DFT results

TaV3Ga2C2 (P3m1) / DFT-r2SCAN / Ga 4p PDOS per atom integrated over occupied states 2.3 / centroid of the occupied Ga 4p PDOS (EF = 0) -3.45 eV / C 2p PDOS per atom integrated over occupied states 3.3 / centroid of the occupied C 2p PDOS (EF = 0) -4.78 eV
Ag3AsS4 (Pmn21), Er on Ag's site, site 2a at 0 0.15 0 / DFT-HSE06 (remark: further charges may be stable; 4f levels left out) / charge-state transition level (0/2+) referenced to the VBM 1.02 eV / charge-state transition level (0/2+) under the CBM 0.55 eV
Cs2Ni3Se4 (Fmmm) / HSE06 + SOC / S (undoped, 900 K) 117 μV/K
MgZr4SnC2 (No. 187) / DFT-r2SCAN / Zr–C nearest-neighbor distance 2.30 Å / Zr–Sn nearest-neighbor distance 3.11 Å / Mg–Zr nearest-neighbor distance 3.34 Å
RbK(OH)Cl (No. 11) / DFT-HSE06 / calculated minimum direct band gap 5.43 eV / calculated SOC-corrected band gap 5.41 eV
Hf3TaC4 (No. 65) / DFT-HSE06 (remark: without LO-TO splitting) / highest Γ-point phonon frequency 743 cm-1
Ca2CuZn3Al4 (No. 115) / DFT-r2SCAN / dip position in the reflection spectrum 610 nm / reflectivity at the dip 50 %
Mg4In2Ga (Immm) / DFT-r2SCAN / reflectance (λ = 450 nm) 83 % / reflectance (λ = 550 nm) 80 % / reflectance (λ = 633 nm) 79 % / reflectance (λ = 650 nm) 79 %
MnPd6Sb2 (No. 12) / DFT-r2SCAN / density of states at the Fermi energy including spin-orbit interaction 0.41 per eV per atom
lithium calcium silicate (No. 121), positive charge carriers (holes) / r2SCAN + SOC / maximum PF/τ at room temperature 12 ×10¹⁰ W/(m K² s) / maximum PF/τ at 600 K 32 ×10¹⁰ W/(m K² s) / maximum PF/τ at 900 K 43 ×10¹⁰ W/(m K² s)
Ag2CdSiTe2Se2 (No. 42) / r2SCAN+rVV10 shifted to the HSE06 gap / refractive index for 589 nm light polarised parallel to the a-axis 2.72 / real part of the refractive index for E ∥ b at 589 nm 3.22 / refractive index n in the crystallographic c direction at λ = 589 nm 3.21
cesium silver bismuth bromide (No. 225), +0.5% equibiaxial strain in (001) / M11 / calculated bandgap energy 6.78 eV; vs observed: unstrained Cs2AgBiBr6 (cubic double perovskite, Fm-3m): band gap 2.05 eV (powder, UV-Vis absorption)
skippenite (Bi2TeSe2) (R-3m), Te 3d core level, reference: NiTe2, in space group 164 / DFT-r2SCAN / binding energy relative to the valence band maximum 571.76 eV / XPS chemical shift -0.86 eV / core-level binding energy shift due to initial-state effects -1.34 eV / screening contribution to the core-level shift 0.48 eV
PbMo2O5(SeO3)2 (No. 2) / r2SCAN+rVV10 shifted to the HSE06 gap / refractive index at 589 nm normal to the bc plane 2.09 / principal index of refraction at λ = 589 nm with vibration direction 19° from c 2.30 / RI at 589 nm (vibration direction 12° from b) 2.32
BaNi3(CO3)4 (No. 155) / r2SCAN+U / mh* (ab plane) 2.7 m₀ / hole effective mass along the c axis 5.1 m₀
GaIn3N4 (C2/m) / WC (remark: doubtful: the gap is so narrow that the bands may be crossed or inverted) / calculated bandgap energy 0.12 eV
ScMgCo4 (No. 216) / DFT-r2SCAN / small-sphere absorption in water over the 400–700 nm range 17 μm²/μm³ / small-sphere absorption in water over the 700–1350 nm range 3.8 μm²/μm³
C11H17F3N2O2 (P-1) / r2SCAN+rVV10 / energy above hull (E_hull) 231 meV/atom / E_coh per atom 4.49 eV per atom / density 1.44 g/cm³
SnP4 (No. 14), n-type carriers / r2SCAN + SOC (remark: The undoped crystal's own electrons and holes change the coefficient by 10 μV/K or more up to 10²¹ per cm³ at 300 K, up to 10²¹ at 600 K and up to 10²¹ at 900 K, and the second set's often at heavier doping and lower temperature too. Those values hang on the overlap, and on giving electrons and holes the same relaxation time. r2SCAN can close a real gap. HSE06 gives these bands no gap) / thermopower at room temperature for a doping level of 1e+18 cm⁻³ -28 μV/K / thermopower at room temperature for a doping level of 1e+19 cm⁻³ -28 μV/K / thermopower at room temperature for a doping level of 1e+20 cm⁻³ -34 μV/K / thermopower at room temperature for a doping level of 1e+21 cm⁻³ -46 μV/K
amorphous C:H (57 at.% C and 43 at.% H, ρ = 1.825 g/cm³) / r2SCAN+rVV10 (remark: a learned potential made the glass) / Cahill-Watson-Pohl minimum thermal conductivity at room temperature 1.9 W m⁻¹ K⁻¹ / high-temperature amorphous limit of thermal conductivity (Cahill–Pohl) 3.1 W m⁻¹ K⁻¹ / longitudinal sound velocity 9.53 km s⁻¹ / shear-wave velocity VS 5.16 km s⁻¹
molybdenum diphosphide (No. 12) / WC / DOS near EF (about ±0.2 eV) 0.239 states/eV per atom
InGa3Sn2 (Cmcm) / DFT-r2SCAN / real part of the dielectric constant at a wavelength of 633 nm -25 / imaginary part of the dielectric function at 633 nm 21
Ca2Rh3IrP4 (P-4m2) / DFT-HSE06 / calculated SOC-corrected band gap 0.00 eV
rhombohedral samarium oxyfluoride / DFT-r2SCAN / high-frequency edge of the phonon DOS 566 cm-1 / highest zone-center longitudinal optical phonon frequency 566 cm-1 / centroid of the phonon DOS 281 cm-1 / Debye temperature from the first moment of the phonon density of states 539 K / largest gap in the phonon spectrum 0 cm-1 / zero-point vibrational energy (ZPVE) 52.3 meV/atom